DFT results

NaGaTaN3 in P63mc by r2SCAN meta-GGA -> volume 11.8 Å³/atom
Rb3PuBr6 in P21/c by r2SCAN+rVV10 -> volume 38.7 Å³/atom
Pd7Se2 in P21/c by r2SCAN meta-GGA -> volume 15.8 Å³/atom; vs measured: volume 15.46 Å³/atom (diffraction)
Cu7Te4 in P-3m1 by r2SCAN meta-GGA -> volume 19.7 Å³/atom; vs measured: Cu7Te4 (P3m1): volume 19.49 Å³/atom (diffraction)
Co2B in I4/mcm, spin-restricted by N12 -> volume 8.5 Å³/atom; vs measured: Co2B (I4/mcm): volume 8.85 Å³/atom (diffraction)
RbSnF3 in Pmmn by r2SCAN+rVV10 -> volume 20.7 Å³/atom; vs measured: RbSnF3 (P21/c): volume 20.64 Å³/atom (296 K, diffraction)
Y2FeNiAl4 in Amm2 by r2SCAN meta-GGA -> volume 18.1 Å³/atom
CaGa2SiN4 in I-42m by OFR2 -> volume 11.7 Å³/atom
Sr7Al6HfO18 in R-3 by r2SCAN meta-GGA -> volume 14.6 Å³/atom
NbMnPd6 in P4/mmm by DFT (PBEsol) -> volume 14.7 Å³/atom
Nd3Au3Bi4 in I-43d by r2SCAN+rVV10 -> volume 26.7 Å³/atom
Ni2Pt5Zn in Pbam by r2SCAN meta-GGA -> volume 14.0 Å³/atom
BaAg4Cu3F12 in Im-3 by r2SCAN meta-GGA -> volume 14.9 Å³/atom
TaNbAgCl12 in P1 by HSE06+D3(BJ) -> volume 24.9 Å³/atom
BaCePd2As2 in P-3m1 by r2SCAN meta-GGA -> volume 23.7 Å³/atom
Ca2HgZnS4 in R3m by PET-MAD-S 1.6+D3(BJ) (machine-learned potential) -> volume 26.3 Å³/atom
ZrNi6Si4 in P-6m2 by DFT (PBEsol) -> volume 12.0 Å³/atom
Ti3.75Sc1.25Ge4 in Pnma, statistically disordered mixed crystal by r2SCAN meta-GGA -> volume 16.8 Å³/atom
InHOSe in P21/m by r2SCAN meta-GGA -> volume 17.1 Å³/atom
CeIr2Ge2 in P4/nmm by r2SCAN meta-GGA -> volume 18.2 Å³/atom; vs measured: volume 18.14 Å³/atom (diffraction)
AgAlTe2 in I-42d by PET-OMAD-S (machine-learned potential) -> volume 30.0 Å³/atom; vs measured: volume 29.31 Å³/atom (diffraction)
Ti5VC3 in C2/m by r2SCAN meta-GGA -> volume 12.8 Å³/atom
Sn3Si2 in R-3m, pressure: 0.5 GPa by r2SCAN meta-GGA -> volume 28.5 Å³/atom
Li4Ni3V3Sb2O16 in Cm by r2SCAN+U -> volume 10.2 Å³/atom
ZrNbSe4 in I-4m2 by PET-OMAD-S (machine-learned potential) -> volume 22.8 Å³/atom
C6H9ClN2O6P2 in P-1 by r2SCAN+rVV10 -> volume 10.0 Å³/atom; vs measured: volume 10.31 Å³/atom (100 K, diffraction)
La2YCuTe5 in Cmc21 by r2SCAN+rVV10 -> volume 30.1 Å³/atom
Y4AgTeSe2 in P2/m by r2SCAN+rVV10 -> volume 25.6 Å³/atom
C18H10Cl2 in P-1 by CHGNet 0.3.0+D3(BJ) (machine-learned potential) (remark: doubtful: it relaxed to a cell whose proportions differ from the given one's by over 8%) -> volume 10.5 Å³/atom; vs measured: volume 10.80 Å³/atom (293 K, diffraction)
HoO(NO3) in Pcca by r2SCAN+rVV10 -> volume 11.2 Å³/atom
Th(SO4)2·9H2O in P21/m by r2SCAN+rVV10 -> volume 9.0 Å³/atom; vs measured: volume 9.27 Å³/atom (298 K, diffraction)
ScCoPdIn in F-43m by MACE-MPA-0 (machine-learned potential) -> volume 16.3 Å³/atom